Q: What does r²SCAN+rVV10 give for Ce3 Rb3 S8 Tl1 (R-3m, #166)?
A: The net magnetic moment μ is 0.12 Bohr magnetons per atom.

Q: What does r²SCAN give for Al3 Cu2 Hf3 Rh1 (P-62m, #189)?
A: The Vzz(Cu) is -3.31 ×10²¹ V/m², the η of the EFG at Cu is 0.00, the size of the Cu NMR quadrupolar coupling CQ is 17.6 MHz, the Cu NQR frequency ν_NQR (highest line) is 8.81 MHz, the Vzz(Al) is -1.12 ×10²¹ V/m² and the η of the EFG at Al is 0.30.

Task: estimate the r²SCAN+rVV10 result for Ag1 K1 P1 Rb1 (P21/m, #11).
Answer: convex hull distance ΔE_hull 2 meV atom⁻¹, cohesive energy Ec 2.54 eV per atom and ρ_calc 3.78 g/cm3

Task: estimate the r²SCAN+U result for KTlTi2V2O10 (Pna21).
Answer: ΔEf -2.62 eV per atom

Task: estimate the PBEsol result for Ir1 Pd3 Te6 (Cm, #8).
Answer: ρ_calc 9.193 g/cm3, nearest-neighbor distance averaged over all atoms 2.645 Å, lattice parameter along the a axis 6.938 Å, cell length b 4.006 Å, c-axis lattice parameter 16.77 Å and β angle of the conventional unit cell 98.17 degrees

Q: What does r²SCAN shifted to the HSE06 gap give for Na3PO3S (R3c)?
A: The refractive index n (λ → ∞) is 1.67, the electronic dielectric constant is 2.79, the n at 589 nm is 1.69, the long-wavelength Δn is 0.091, the birefringence Δn at 589 nm is 0.099 and the Abbe no. is 41.

Task: estimate the HSE06 result for Ac2 O7 U2 (Fd-3m, #227).
Answer: calculated direct gap Eg^dir 1.71 eV

Task: estimate the r²SCAN+SOC result for Ga1 Ge1 In2 Zn2 (P-1, #2) (P-1 order with 33% unlike pairs) (remark: doubtful: it includes the strain energy of another functional's geometry).
Answer: ΔEf 0.11 eV per atom

Task: estimate the r²SCAN+rVV10 result for H1 Si1 (P-3m1, #164).
Answer: atomic volume 16.2 Å3/atom
Experiment gives it a volume of 17.15 Å³/atom (diffraction).

Task: estimate the r²SCAN result for As1 Ba2 Fe1 O3 Sc1 (P4/nmm, #129).
Answer: mean Bader effective charge QB of Ba 1.48 e, mean Bader effective charge QB of Fe 0.55 e, mean Bader effective charge QB of Sc 2.00 e, mean Bader effective charge QB of As -1.23 e and mean Bader effective charge QB of O -1.43 e

Q: What does r²SCAN give for Cr5 Ga6 Pd1 (Immm, #71)?
A: The incompressibility is 102 GPa.

Task: estimate the r²SCAN+rVV10 shifted to the HSE06 gap result for C15H11BrO2S (P-1).
Answer: refractive index n (λ → ∞) 1.90, electronic dielectric constant 3.62, n at 589 nm 1.99, long-wavelength Δn 0.554, birefringence Δn at 589 nm 0.692 and Abbe no. 12